formula, space group, case, observed, method, volume per atom [Å³/atom]
InI, "P6_3/mmc, #194", -, InI (Cmcm): volume 37.20 Å³/atom (diffraction), GGA-PBE, 42.7
InSnCl3, "Cmc2_1, #36", -, -, r2SCAN+rVV10, 29.0
Zr2CO, R-3m, -, -, r²SCAN, 12.7
CaAl2Si2-type BaMg2As2, -, -, -, GGA-PBEsol, 26.4
Lu2PdZn, "Fm-3m, #225", -, -, r²SCAN, 20.3
UMnPN, "P4/nmm, #129", -, -, r2SCAN+rVV10, 15.3
θ-TaN, P-6m2, +4.5% uniaxial strain along [0001], unstrained TaN (P-6m2): volume 10.78 Å³/atom (diffraction), GGA-PBE, 11.3
pyrite FeS2, Pa-3, at 5 GPa, FeS2 (Pa-3) at ambient pressure: volume 13.24 Å³/atom (diffraction), GGA-PBEsol, 12.3
Tl4BaSe3, "I4/mcm, #140", -, -, HSE06+D3, 29.1
Ca3Y2O6, "C2/m, #12", -, -, r²SCAN, 14.9
matlockite-type BaFI, P4/nmm, -, volume 28.74 Å³/atom (diffraction), GGA-PBE, 30.4
MoPt, Pmma, +2.25% biaxial strain in the (010) plane, -, MACE-MPA-0 (machine-learned potential), 15.7
AgInP2Se6, "P-31c, #163", -, volume 24.26 Å³/atom (diffraction), r²SCAN, 25.8
NdPt3Cd2In3, "Amm2, #38", -, -, r²SCAN, 21.1
Al4P3N, P-43m, -, -, PET-OMAD-S (machine-learned potential), 17.4
B1 CdSe, -, -, CdSe (P63mc): volume 28.05 Å³/atom (diffraction), vdW-DF-C09, 22.6
VSbO4, "I4_1md, #109", -, -, PBE+U, 11.4
MnTcI3Br3, "P1, #1", -, -, r2SCAN+U, 35.5
bromargyrite (AgBr), -, -, volume 24.07 Å³/atom (diffraction), GGA-PBEsol, 22.8
Zr3F11, C2, -, -, r²SCAN, 13.1
BaSn2O5, Cmmm, -, -, HSE, 13.6
Nb, -, -, volume 17.98 Å³/atom (diffraction), LDA, 17.4
B3N2As, I-4m2, -, -, GGA-PBEsol, 8.1
vacancy-ordered double perovskite Cs2TiCl6, -, -, volume 29.64 Å³/atom (diffraction), r²SCAN, 30.5
NaFe(TeO3)2, "P2_1/c, #14", -, "NaFe(TeO3)2 (Pbca): volume 13.78 Å³/atom (293 K, diffraction)", r²SCAN, 13.2
Lu2MgO4, Pbam, -, -, HSE, 11.7
Pd, -, "biaxial ε∥ = +0.75%, (001) plane", unstrained Pd (Fm-3m): volume 14.75 Å³/atom (diffraction), GFN1-xTB (tight binding), 15.9
SrTiN2, "R-3m, #166", -, -, r²SCAN, 12.7
Nd4Ni2PbSb3, "R3m, #160", -, -, r²SCAN, 27.3
NaAg2YCl6, R-3, -, -, r2SCAN+rVV10, 25.0
Na2H2F3(HF2), "P2, #3", -, -, HSE, 11.8
PbZnS2, P-4m2, -, -, RPBE, 28.3